Simulation summary

| Formula | Symmetry | System | Theory | Remark | Result | expt. |
|---|---|---|---|---|---|---|
| KSrMnBr5 | C2/c | - | r2SCAN+U+rVV10 | - | formation energy per atom -1.81 eV atom⁻¹ | - |
| rhombohedral HfNi3 | R-3m | - | r²SCAN | - | density of states at the Fermi level with spin-orbit coupling 0.24 per eV per atom; E_coh (SOC) 5.43 eV atom⁻¹ | - |
| δ-Pd2Al3 | - | under 1.5 GPa pressure | TM | - | volume 15.6 Å^3/atom | - |
| trigonal Rh2In2Sn | P-3m1 | (0001) plane strained biaxially by +3%, remaining dimensions unchanged | HSE06 | - | computed bandgap 0.00 eV | - |
| tetragonal KCdPO4 | I-4 | - | r²SCAN | doubtful | directional harmonic mean hole mass ⟨1/mh*⟩⁻¹ 6.401 mₑ | - |
| BaRu2P2 | I4/mmm | (101) surface, ending in P over Ru | r²SCAN | - | tensile surface stress τ averaged over in-plane directions 0.9 N/m | - |
| tetragonal Ca2LaAg2 | P4/mbm | - | r²SCAN | - | imaginary dielectric function ε2 (interband only) at 0.5 eV 68; imaginary dielectric function ε2 (interband only) at 0.75 eV 43; imaginary dielectric function ε2 (interband only) at 1 eV 38; imaginary dielectric function ε2 (interband only) at 1.25 eV 24; imaginary dielectric function ε2 (interband only) at 1.5 eV 17; imaginary dielectric function ε2 (interband only) at 2 eV 13 | - |
| tetragonal CdMg4S4Se | I-4m2 | - | MS2 | - | effective mass of electrons 0.27 mₑ | - |
| tetragonal ordered Hf0.875Zr0.125O2 | I-4m2 | CB electrons | HSE06 with spin–orbit coupling | - | 900 K Seebeck coefficient when doped to 1e+18 carriers per cubic centimeter -735 μV/K; 900 K Seebeck coefficient when doped to 1e+19 carriers per cubic centimeter -537 μV/K; 900 K Seebeck coefficient when doped to 1e+20 carriers per cubic centimeter -340 μV/K; 900 K Seebeck coefficient when doped to 1e+21 carriers per cubic centimeter -155 μV/K | - |
| BaGa2O4 | P6322 | - | r²SCAN | - | effective mass of electrons 0.39 mₑ | - |
| rhombohedral BaSrNiRh | R3m | - | r2SCAN+rVV10 | - | optical reflectivity R at 450 nm 45 %; optical reflectivity R at 550 nm 48 %; optical reflectivity R at 633 nm 45 %; optical reflectivity R at 650 nm 47 % | - |
| orthorhombic Ba2LaSnS5 | Cmc21 | - | HSE06 | - | computed energy gap including spin-orbit interaction 0.00 eV | - |
| rhombohedral BaLa2Pt9 | R-3m | - | r²SCAN | - | number of 5d electrons per platinum atom in filled states 9.0; centre of gravity of the occupied Pt 5d states with respect to the Fermi energy -3.28 eV | - |
| BaLaGa2Ge2 | P-3m1 | - | HSE06 | - | computed bandgap 0.00 eV | - |
| orthorhombic HoCoSn | Pnma | - | r²SCAN | - | highest spin magnetic moment μ_spin in any atom-centred sphere with 4f moments left out 1.59 μB; mean spin splitting ⟨ΔEs⟩ of the filled bands (topmost 1 eV) 0.044 eV; mean spin-splitting energy over the first 1 eV of the unoccupied bands 0.063 eV; E(best non-AM order) − E(best AM order) 11 meV per magnetic atom | - |
| hexagonal FrLuS2 | P63/mmc | with the lattice vectors of FrLuSe2 | r²SCAN | - | lowest optical-branch frequency at the BZ center (negative for an imaginary mode) 25.79 1/cm; one-third of the trace of the high-frequency dielectric tensor 4.593; static refractive index n(0) averaged over directions 2.143; signed birefringence (nε − nω) -0.087 | - |
| orthorhombic Sc2GaP | Cmcm | temperature: 300, mass of: Ga, mass: 38.0 | Boltzmann equation in the hybrid HSE06, with Ga's mass set to 38 | - | average fractional linewidth Γ/ω at room temperature from the HSE06 phonon BTE with a fictitious mass for one atomic species 0.70 %; off-diagonal share of the phonon thermal conductivity at room temperature in an HSE06 BTE calculation with the mass of one atomic species changed 2.00 %; four-phonon scattering fraction for heat-carrying phonons at room temperature (BTE, HSE06, one element's mass changed) 9.0 %; phonon mean free path at 50% cumulative lattice thermal conductivity at room temperature (BTE, HSE06, one element's mass changed) 22.8 nm | - |
| monoclinic ordered Zr0.75Ti0.25O2 | Pm | - | PBEsol | - | volume 13.5 Å^3/atom | - |
| amorphous Sn0.3333O0.6667 | - | O-site Cl, site-averaged, EF at the VBM, chemical potentials referenced to molecular Cl2 and O2 | r²SCAN | the same calculation in HSE06 failed its lab check; a learned potential made the glass | E_f (q = +1) 0.36 eV | - |
| B2 PrHg(110)/hexagonal Y5Ge3(10-10) interface | - | - | r2SCAN+rVV10 | - | ideal work of separation (W_sep) 1.87 J m⁻²; smallest cross-interface atomic separation 2.78 angstrom; contact potential 0.34 eV | - |
| orthorhombic Ce2ZrS5 | Pnma | - | r²SCAN | - | onset of opposite-spin states below the top of the valence band 0.88 eV; absolute difference between majority- and minority-spin CBM energies 0.22 eV | - |
| Ba2BiTaO6 | R-3 | at 5 GPa | DSH | - | computed bandgap 4.20 eV | Ba2BiTaO6 (R-3): band gap 3.2 eV (film, 40 nm, optical absorption) |
| NdSiC6 | P6/mmm | - | r2SCAN+rVV10 | - | ρ_calc 4.30 g/cm³; energy relative to the most stable decomposition products 25 meV atom⁻¹; total density of states (TDOS) at EF 0.25 per eV per atom | - |
| triclinic Y2Cu(SO4)2(TeO3)2 | P-1 | (0 1 1)-oriented surface, outermost layer half a plane of O, subsurface half a plane of S2O2, O, half a plane of O and Y, from the bulk band edges | r²SCAN | - | surface electron affinity (EA) 6.95 eV | - |
| orthorhombic Ca6CuAu2Bi3 | Immm | - | HSE06 | doubtful: the k-points may have missed a band edge, or a crossing of bands | computed bandgap 0.15 eV | - |
| cubic stannous sulfide | Pm-3m | - | r²SCAN | - | density of states within about 0.2 eV of the Fermi energy 0.465 states/eV per atom; average Fermi velocity 5.748 10⁵ m/s | - |
| Ag14Mg2Te9 | P-1 | - | HSE06 | - | computed bandgap 0.65 eV | - |
| orthorhombic CuSnIrS4 | Imma | - | r²SCAN | - | average self-force constant of Cu 51 N/m; average self-force constant of Sn 197 N/m; average self-force constant of Ir 328 N/m; average self-force constant of S 176 N/m | - |
| monoclinic Li3PaS4 | P2/c | Pa-site W | r2SCAN, against HSE06's band edges | - | donor level below the CBM 1.16 eV; acceptor transition level relative to the valence band maximum 2.01 eV; depth of the deepest CTL from the closest band edge 1.16 eV; defect-related photoluminescence (PL) peak energy 1.09 eV; defect capture barrier Eb (classical) 0.56 eV | - |
| tetragonal CsNiPS4 | I4/mcm | - | r2SCAN+rVV10 | - | absolute value of eQV_zz/h at the sulfur nucleus 26.3 MHz; position of the highest-frequency peak in the sulfur NQR spectrum 14.3 MHz | - |
| Pm-3m NiAl(110) on Fm-3m PbTe(110) | - | - | r2SCAN+rVV10 | - | smallest cross-interface atomic separation 2.66 angstrom | - |
| rhombohedral ordered Hf1.5Zr0.5C | R-3m | - | r²SCAN | - | shear modulus G 66.6 GPa; E-modulus 172 GPa; Poisson ratio 0.29; ρ_calc 10.9 g/cm³; K 137 GPa; universal elastic anisotropy index 2.7 | - |